DFT results

At the r²SCAN level, AgNiIn2 (Pmm2) (at 16 GPa) shows a lattice parameter a of 2.966 Å, a lattice constant b of 4.118 Å, a lattice parameter c of 5.259 Å, a mass per unit volume of 10.24 g cm⁻³ and a mean distance to the closest neighbouring atom of 2.671 Å.

At the r²SCAN level, ZrSn2 (Fddd) shows a mass per unit volume of 7.98 g cm⁻³, a ΔE vs. competing phases of -45 meV atom⁻¹, a cohesive energy of 4.51 eV atom⁻¹ and a Fermi-level density of states of 0.34 per eV per atom.

According to PET-MAD-S 1.6 (machine-learned potential), GaAlSbBi (Pmm2) (remark: without LO-TO splitting) has a highest optical phonon frequency at Γ of 312 cm⁻¹.

According to PBE, HgZnS$_2$ (P3m1) has a Hill-averaged shear modulus G$_H$ of 21.52 GPa, a Young's modulus E in the Hill approximation of 57.40 GPa, an elastic stiffness c11 of 81.71 GPa and an elastic stiffness c12 of 42.96 GPa.

According to PBEsol, In$_2$ScAlO$_6$ (R$\bar{3}$) has a directionally averaged hole effective mass (harmonic mean) of 2.038 m_0.

According to PBEsol+D3(BJ)-ATM, a sheet of TlGaTeS (R3m) (1 layer) has a cleaving energy of 0.50 J/m².

According to PET-MAD-S 1.6 (machine-learned potential), NaCuSi (P6$_3$/mmc) has a wavenumber of the lowest-lying optical phonon at the Brillouin zone centre (negative if imaginary) of 58.91 cm⁻¹.

At the r²SCAN level, Dy$_6$O$_8$(O$_2$) (C2/m) (remark: 4f moments left out) shows a net magnetic moment μ of 0.00 Bohr magnetons per atom.

According to VASP (PBEsol with hybrid band edges), Ge, doped with 10^18.65 cm⁻³ Al, grown at 900 °C with 10^−1.5 bar of hydrogen, annealed at 725 °C has a log₁₀(p/cm⁻³) of 18.65, a common logarithm of the solubility per cubic centimeter of 20.46 and a dopant supersaturation of -0.847 eV.

According to r²SCAN, Cs$_2$Nb$_3$TcO$_{12}$ (R3m) (no spin) has a mass per unit volume of 4.80 g cm⁻³ and a cohesive energy of 5.87 eV atom⁻¹.

At the r2SCAN+U level, Co$_2$MnF$_6$ (Cm) shows a mass per unit volume of 4.27 g cm⁻³.

At the PET-OMAD-S+D3(BJ) (machine-learned potential) level, Al$_3$In$_5$Ga$_2$As$_{10}$ (Pm) shows a Hill-averaged shear modulus G$_H$ of 28.80 GPa, a Young's modulus E in the Hill approximation of 75.13 GPa, a highest Γ-point phonon frequency of the simulation cell of 366.2 cm⁻¹, a formation energy referenced to the Cm phases of In$_4$GaAs$_5$ and Al$_4$GaAs$_5$ of 3.622 meV atom⁻¹, a ν (Hill average) of 0.304 and a H$_V$ (empirical estimate) of 4.348 GPa.

In the lab, LiI (Fm-3m) shows a static permittivity of 16.85. According to r²SCAN, lithium iodide (P6$_3$mc) has a static relative permittivity of 4.9.

According to PBEsol, In$_3$As$_2$Sb (I$\bar{4}$m2) has a mean atomic volume of 30.3 Å³/atom.

At the DD-r2SCANH with spin-orbit coupling level, Rb$_2$Li$_2$HfSe$_4$ (C222) shows a calculated electronic band gap of 4.54 eV.

As measured, SiO2 (P42/mnm) has an optical gap of 8.75 eV (single crystal, 290 K, optical absorption threshold). At the HSE06 level, silicon dioxide (I4/m) shows a calculated direct band gap of 8.51 eV.

Measurements on the (310) surface of Nb (Im-3m) find a work function of 4.18 eV ((310) face). According to r²SCAN, a niobium metal(3 1 0) slab (Im$\bar{3}$m) has an electron work function of 3.69 eV.

At the r2SCAN+rVV10 level, a LaGeTe(1 1 0) slab (I4/mmm) shows an E$_{surf}$ of 0.19 J/m².

At the PW91 level, a SnGe(11$\bar{2}$0) slab (P6$_3$mc) (4.3 Å film, hydrogen-capped) shows a valence band maximum below the vacuum level of 5.33 eV.

According to r²SCAN, Li5Mg4SiAs3 (P-42m) has a mean atomic volume of 18.6 Å³/atom.

According to HSE06, double perovskite strontium aluminum tantalate (Fm$\bar{3}$m) has a calculated direct band gap of 5.27 eV, a calculated E$_g$^SOC of 5.18 eV, a mass per unit volume of 6.76 g cm⁻³ and a ΔE vs. competing phases of -38 meV atom⁻¹.

At the r²SCAN level, Li$_{19}$Nb$_3$Rh$_2$Te$_5$ (P4mm) (wavelength: 633, thickness: 10) shows a yellowness (b*) of 1, a chroma √(a*² + b*²) of 5, a planar-surface α$_s$ of 57 %, a visible light transmittance of a film 10 nm thick of 63 %, a spectral width of the hyperbolic region of 0.00 eV and a polarization-dependent reflectance difference (633 nm) of 11 points.

According to PBEsol, Hg4SeS3 (P-43m) has a transverse sound velocity v$_t$ of the polycrystalline aggregate of 1.393 km/s and a θ$_D$ from the mean sound velocity of 157.3 K.

At the PBE level, FeRhF6 (R-3) shows a largest site-resolved magnetic moment of 3.77 μB, a saturation magnetization of 0.00 T and an energy of the lowest non-ferromagnetic order relative to the ferromagnetic state of -11 meV per magnetic atom.